Simulation summary

Within r2SCAN, GaFe2Y (space group Pmma) is found to have an ωp of 3.58 eV, a Fermi velocity vF (rms) of 3.88 ×10⁵ m/s, a λ × ρ0 of 17.7 ×10⁻¹⁶ Ω m², a lowest plasma frequency ωp of 3.22 eV, a ħω_p (max) of 3.97 eV and a ρλ product along the best axis of 15.5 ×10⁻¹⁶ Ω m².
Within r2SCAN+rVV10, Al2O3(0001) (R-3c) on an Ir(111) (Fm-3m) substrate (remark: this method missed its lab check) is found to have a film-normal component of the film material's bulk static dielectric tensor of 11.2 and a bulk high-frequency dielectric constant of the film material along the film normal of 3.08.
Within PET-MAD-S 1.6 (machine-learned potential), Al2PtHf6 (space group P-62m) is found to have a lowest optical phonon frequency at Γ (imaginary shown as negative) of 79.27 cm⁻¹.
B2 nickel monoaluminide (space group Pm-3m) was studied in OFR2, where its density of states N(E) averaged over approximately EF ± 0.4 eV equals 0.450 states/eV per atom.
MgMn5CrP6O24 (space group P1) was studied in HSE06, where its largest absolute integrated magnetization in any Mn atomic sphere equals 4.26 μB and its largest absolute integrated magnetization in any Cr atomic sphere equals 2.40 μB.
a-(In2O3)0.351(ZnO)0.486(SnO2)0.162 was studied in r2SCAN+rVV10 (remark: a learned potential made the glass), where its average In Born effective charge Z* equals 3.25 e, its average O Born effective charge Z* equals -2.13 e, its average Sn Born effective charge Z* equals 3.95 e and its average Zn Born effective charge Z* equals 2.14 e.
Within r2SCAN, InMnPt2 (space group I4/mmm) is found to have a ħω_p (intraband, unscreened) of 6.02 eV, a smallest eigenvalue of the unscreened plasma frequency tensor of 4.80 eV, a quasi-static Q_LSPR (−ε1/ε2) at 633 nm of 0.03, a solar absorptance of an opaque sample of 41 %, a luminous transmittance of a 10 nm thick film of 28 % and an energy width ΔE of the hyperbolic window of 0.00 eV.
Within r2SCAN+U, WCrIn2O8 (space group Cmmm) is found to have a mean In Bader volume of 11.2 Å^3, a mean Cr Bader volume of 7.4 Å^3, a mean W Bader volume of 8.6 Å^3 and a mean O Bader volume of 12.8 Å^3.
Zn2TiSb (space group I-4m2) (lattice fixed to that of ZrZn2Sb) was studied in r2SCAN, where its ρ0λ within the basal plane equals 15.13 10⁻¹⁶ Ω m² and its ρ0λ along c equals 23.24 10⁻¹⁶ Ω m².
NaN3 (space group I4/mcm) was studied in vdW-DF-cx, where its electron effective mass m* equals 1.05 m_0.
CsSnVBr6 (space group P312) was studied in r2SCAN+U+rVV10, where its nearest-neighbour bond length d(V–Br) equals 2.61 Å, its nearest-neighbour bond length d(Sn–Br) equals 2.81 Å and its nearest-neighbour bond length d(Cs–Br) equals 3.56 Å.
BiIn4Sb3 (space group P-43m) was studied in LDA, where its volume equals 34.0 A^3/atom.
Al2In3La2 (space group C2/m) was studied in r2SCAN, where its La 5d partial density of states at the Fermi level per eV per La atom equals 0.58, its La 4f partial density of states at the Fermi level per eV per La atom equals 0.078, its In 5s partial density of states at the Fermi level per eV per In atom equals 0.054, its In 5p partial density of states at the Fermi level per eV per In atom equals 0.19 and its Al 3p partial density of states at the Fermi level per eV per Al atom equals 0.18.
Within r2SCAN+rVV10, C12H14Cl2N2O2 (space group C2/c) is found to have a mean Bader charge on carbon atoms of 0.32 e, a mean Bader charge on hydrogen atoms of 0.14 e, a mean Bader charge on oxygen atoms of -1.27 e, a mean Bader charge on nitrogen atoms of -1.31 e and a mean Bader charge on chlorine atoms of -0.29 e.
SrHfWO6 (space group P-31c) (at 300 K) was studied in r2SCAN, where its κph ∥ a equals 4.3 W/(m K), its lattice thermal conductivity along [010] equals 4.3 W/(m K) and its lattice thermal conductivity along [001] equals 2.6 W/(m K).
Within r2SCAN+SOC, conduction-band electrons in PdMgLa2O6 (space group P21/c) is found to have a maximum power factor divided by relaxation time at room temperature of 15 ×10¹⁰ W/(m K² s), a maximum power factor divided by relaxation time at 600 K of 29 ×10¹⁰ W/(m K² s) and a maximum power factor divided by relaxation time at 900 K of 33 ×10¹⁰ W/(m K² s).
Within r2SCAN, Sb impurity on the Si site at the interface between C54-phase TiSi2(311) and Si(111) (1.3×10¹⁴ cm⁻²) (remark: the contact is strongly strained; an idealized interface; this method failed its lab check) is found to have an energy change on moving the impurity from the main interface site to a substitutional site in the silicon interior of 0.86 eV, an energy at the substitutional site in the sixth Si atomic layer relative to the main interface site of 0.75 eV, an energy for Si-site substitution in the third atomic layer of Si with respect to the main interfacial site of 0.28 eV, a site energy when replacing a host atom in the second silicon atomic layer, with the main interface site taken as zero of 0.00 eV, an E(Si site, 1st atomic layer of Si) − E(main interface site) of 0.20 eV and a −E_seg for a dopant on the Si site in bulk C54-TiSi2, with E_seg = E(main interface site) − E(bulk) of 0.51 eV.
Within r2SCAN, NaBa8Al12SbO24 (space group Pm-3m) is found to have a shear modulus μ of 45 GPa and an E-modulus of 117 GPa.
ZnMnBa2O2SeS (space group P3m1) (lattice fixed to that of Sr2MnZnO2SeS) was studied in HSE06, where its magnetization M equals 0.62 μB per atom.
MgIr3 (space group Imm2) was studied in r2SCAN, where its L* (CIELAB colour) equals 83, its a* equals 1, its color parameter b* equals 0.00 and its C* value in CIELAB color space equals 1.
Within r2SCAN, AlCs3Ge2O7 (space group C2/c) is found to have a bulk modulus of 34 GPa.
Within r2SCAN+rVV10, InCr2As3 (space group P1) is found to have a density ρ of 6.01 g/cc, an energy above the convex hull of competing phases of 174 meV per atom, a cohesive energy of 3.44 eV atom⁻¹ and an electronic density of states at the Fermi level N(EF) of 0.23 per eV per atom.
B1 lanthanum arsenide was studied in r2SCAN+rVV10, where its volume equals 29.4 A^3/atom. In the lab, LaAs (Fm-3m) shows a volume of 29.09 Å³/atom (diffraction).
OsAs4 (space group C2221) was studied in PET-OMat-S (machine-learned potential), where its Hill-averaged shear modulus GH equals 60.31 GPa, its Hill Young's modulus EH equals 153.5 GPa, its Poisson's ratio (Voigt–Reuss–Hill average) equals 0.272, its isotropic aggregate VP equals 4.827 km/s, its vt (polycrystal) equals 2.700 km/s and its ΘD (elastic) equals 331.5 K.